Task: give the experimental result for CaRh2P2 (ThCr2Si2-type collapsed tetragonal, I4/mmm, Z = 2, single crystal, X-ray diffraction).
Answer: unit-cell volume 155.9 Å³

Task: give the experimental result for BBr3 (BCl3 type, P63/m, 8 atoms per cell, 90 K).
Answer: unit-cell volume 243.9 Å³

Task: give the experimental result for Ce4In21Pd10 (C2/m, Z = 2, diffraction).
Answer: unit-cell volume 1476 Å³

Q: What unit-cell volume has been measured for EuCu2Sb2 (P4/nmm, 10 atoms per cell, XRD)?
A: 219.6 Å³.

Task: give the experimental result for SrDy2Al2O7 (I4/mmm, 24 atoms per cell, X-ray diffraction).
Answer: unit-cell volume 269.4 Å³

Task: give the experimental result for Hg3PClO4 (P213, 36 atoms per cell, diffraction).
Answer: unit-cell volume 570 Å³

Q: What unit-cell volume has been measured for Mg3AlPt2 (Fd-3m, Z = 16, diffraction)?
A: 1644 Å³.

Q: What unit-cell volume has been measured for Zr7Ni10 (Cmce, 68 atoms per cell, 293 K, diffraction)?
A: 1049 Å³.